First-principles data

Q: What does r2SCAN+rVV10 give for In3GaBi4 (space group P-43m)?
A: The unscreened plasma energy of free electrons is 3.42 eV, the lowest plasmon is 12.16 eV, the sunlight absorbed by an opaque piece is 46 %, the daylight through a 10 nm film is 19 % and the mean interband ε2 from 800 to 2500 nm is 18.

Q: What does r2SCAN+rVV10 give for Au(111) on BeO(10−10) (wurtzite structure) (remark: this method failed a lab check: a work of adhesion's change between two substrates)?
A: The work of separation is 0.60 J/m², the work of adhesion (at most twice the metal's surface energy) is 0.60 J/m² and the contact angle is 120 degrees.

Task: estimate the r2SCAN+rVV10 result for BaLaMn2Se5 (space group P4/mmm).
Answer: daylight through a 10 nm film 62 %, width of hyperbolic range 0.63 eV and mean interband ε2 from 800 to 2500 nm 0.70

Q: What does r²SCAN give for BiZnF6 (space group R-3)?
A: The states at the Fermi level is 0.27 per eV per atom.

Q: What does r²SCAN give for a (21-30) slab of LuPt2B (space group P6222)?
A: The surface energy is 1.91 J/m2.

Task: estimate the r²SCAN result for Ag2SiS3 (space group Cc).
Answer: elastic constant (C44) 14.2 GPa, elastic constant (C55) 11.9 GPa, elastic constant (C66) 9.8 GPa, elastic constant (C15) 7.6 GPa, elastic constant (C25) -6.5 GPa and elastic constant (C35) -1.4 GPa

Q: What does r²SCAN give for Ta2Co2Pd (space group P4/mbm)?
A: The Neel temperature is 121 K, the Curie Weiss temperature is 53 K and the fastest magnon speed is 61 km/s.

Q: What does r²SCAN give for Cr4GeS8 (space group F-43m) (for T = 600 K)?
A: The cubic forces at classical thermal displacements percent of harmonic is 23, the four phonon percent of heat carrying phonons scattering is 5 and the tunnelling percent of conductivity is 4.

Q: What does r2SCAN+rVV10 give for Na2YScTe4 (space group P2/m)?
A: The nearest neighbours (Sc–Te) is 2.96 Å, the nearest neighbours (Y–Te) is 3.06 Å and the nearest neighbours (Na–Te) is 3.15 Å.

Q: What does r2SCAN+rVV10 give for ordered TlOBr0.5Cl0.5 (space group Pmm2)?
A: The mean electron effective mass is 0.25 m_e.

Q: What does r²SCAN give for Ba6SrZr(BO3)6 (space group R-3)?
A: The shear modulus is 34.6 GPa, the Young's modulus is 89.0 GPa, the Poisson ratio is 0.29, the density is 4.81 g/cm³, the hydrostatic bulk modulus is 68.1 GPa and the universal anisotropy index is 0.22.

In the lab, Ag3AuSe2 (I4132) shows a formation enthalpy of -77.17 kJ/mol, or -0.1333 eV/atom (powder, 298.15 K, EMF of solid-state galvanic cells).
Task: estimate the mBEEF result for fischesserite Ag3AuSe2 (remark: doubtful: it includes the strain energy of another functional's geometry).
Answer: formation energy -0.10 eV/atom